A15 Cr₃Si by r2SCAN+D3 -> μ_spin(Cr) 0.73 μ_B
CrOCl (space group Pmmn) by HSEsol -> μ_spin(Cr) 2.45 μ_B
CrAs (space group Pnma) by rev-vdW-DF2 -> μ_spin(Cr) 2.02 μ_B, μ_spin(As) 0.01 μ_B [observed: ordered moment 1.7 μB (orthorhombic MnP-type, powder, for Cr, neutron diffraction)]
Cr₅Ge₃ (space group I4/mcm) by PBE0 -> μ_spin(Cr) 3.57 μ_B
zircon-type YCrO₄ by rev-vdW-DF2 -> μ_spin(Cr) 0.74 μ_B